Computed values

Task: estimate the DFT-LDA result for half-Heusler MgPtSn (remark: without LO-TO splitting).
Answer: highest Γ-point phonon frequency 236 1/cm

Q: What does PET-OMat-S (machine-learned potential) give for Fe8 Ga1 (I4/mmm) (remark: without LO-TO splitting)?
A: The highest Γ-point phonon frequency is 294 1/cm.

Q: What does r2SCAN meta-GGA give for 4H-zinc sulphide (remark: without LO-TO splitting)?
A: The highest Γ-point phonon frequency is 340 1/cm.
Experiment gives ZnS (F-43m) a highest zone-centre phonon of 276.9 cm⁻¹ (inelastic neutron scattering at room temperature).

Q: What does r2SCAN meta-GGA give for Sb3 Sc4 Se1 (Pmm2) (remark: without LO-TO splitting)?
A: The highest Γ-point phonon frequency is 289 1/cm.

Task: estimate the r2SCAN+D3(BJ) result for Li1 Lu1 O2 (P6$_3$/mmc) (remark: without LO-TO splitting).
Answer: highest Γ-point phonon frequency 923 1/cm

Task: estimate the rev-vdW-DF2 result for HgTe (F-43m) (-1% uniaxial strain along [111]) (remark: without LO-TO splitting).
Answer: highest Γ-point phonon frequency 105 1/cm
Experiment gives HgTe (zinc blende, F-43m) a highest zone-centre phonon of 116 cm⁻¹ (film, 1.5 K, resonant Raman scattering).

Q: What does r2SCAN meta-GGA give for Ca1 Pt2 Y1 (P4/mmm) (uniaxial ε_[001] = +1.5%, ε$_⊥$ = 0) (remark: without LO-TO splitting)?
A: The highest Γ-point phonon frequency is 225 1/cm.

Task: estimate the r2SCAN meta-GGA result for Ag1 Ga1 S5 Zn3 (P1) (remark: without LO-TO splitting).
Answer: highest Γ-point phonon frequency 369 1/cm

Task: estimate the r2SCAN+rVV10 result for strontium triarsenide (C2/m) (remark: without LO-TO splitting).
Answer: highest Γ-point phonon frequency 251 1/cm

Task: estimate the r2SCAN+U result for Ca1 Fe1 La1 O4 (C222$_1$) (remark: has imaginary modes; without LO-TO splitting).
Answer: highest Γ-point phonon frequency 748 1/cm

Task: estimate the r2SCAN meta-GGA result for ErS2 (P21/c) (remark: without LO-TO splitting).
Answer: highest Γ-point phonon frequency 400 1/cm

Task: estimate the r2SCAN+rVV10 result for Se2 Sr3 Te1 (P$\bar{3}$m1) (remark: without LO-TO splitting).
Answer: highest Γ-point phonon frequency 180 1/cm

Q: What does HSE06 hybrid DFT give for F6 Li1 Os1 (P312) (remark: without LO-TO splitting)?
A: The highest Γ-point phonon frequency is 696 1/cm.

Q: What does r2SCAN meta-GGA give for F4 Mg1 Tl2 (I4/mmm) (remark: without LO-TO splitting)?
A: The highest Γ-point phonon frequency is 462 1/cm.

Q: What does rVV10 give for Cd1 I2 O2 Pb2 (C2/m) (remark: without LO-TO splitting)?
A: The highest Γ-point phonon frequency is 414 1/cm.

Task: estimate the r2SCAN+rVV10 result for S4 Si1 Sr1 Zn1 (P3$_1$) (remark: without LO-TO splitting).
Answer: highest Γ-point phonon frequency 551 1/cm